La3Au2 [#139] was studied in GGA-PBEsol (remark: without LO-TO splitting), where its top zone-centre optical mode equals 107 cm-1.
In4AlN3As2 [#8] was studied in PET-OMAD-S (machine-learned potential) (remark: without LO-TO splitting), where its top zone-centre optical mode equals 642 cm-1.
Within r²SCAN, TiAu2 [#139] (-2.4% equibiaxial strain in (100)) (remark: without LO-TO splitting) is found to have a top zone-centre optical mode of 234 cm-1.
Within GGA-PBEsol, CaRhCoP2 [#119] (under +3% shear between [110] and [001]) (remark: without LO-TO splitting) is found to have a top zone-centre optical mode of 379 cm-1.
Within EAM (force field), Ta4W5 [#164] (remark: without LO-TO splitting) is found to have a top zone-centre optical mode of 187 cm-1.
Within HSE, CoIn2SnBi [P3m1] (remark: without LO-TO splitting) is found to have a top zone-centre optical mode of 206 cm-1.
Ag2CdGeSe2S2 [#1] was studied in r²SCAN (remark: without LO-TO splitting), where its top zone-centre optical mode equals 356 cm-1.
BeHg2Cd2S5 [#44] was studied in PET-OMAD-S (machine-learned potential) (remark: without LO-TO splitting), where its top zone-centre optical mode equals 498 cm-1.
BaBi2O4 [C2/m] (+2.4% biaxial strain in the (100) plane, other dimensions held) was studied in r²SCAN+D3(BJ) (remark: without LO-TO splitting), where its top zone-centre optical mode equals 668 cm-1.
Co2AgNi [P4/mmm] was studied in MACE-MPA-0 (machine-learned potential) (remark: without LO-TO splitting), where its top zone-centre optical mode equals 234 cm-1.
orthorhombic PbCl2 was studied in GGA-PBEsol (remark: without LO-TO splitting), where its top zone-centre optical mode equals 220 cm-1.
Within r²SCAN, rocksalt BaO [#225] (remark: without LO-TO splitting) is found to have a top zone-centre optical mode of 105 cm-1. Experiment gives it a highest zone-centre phonon of 146 cm⁻¹ (infrared TO mode).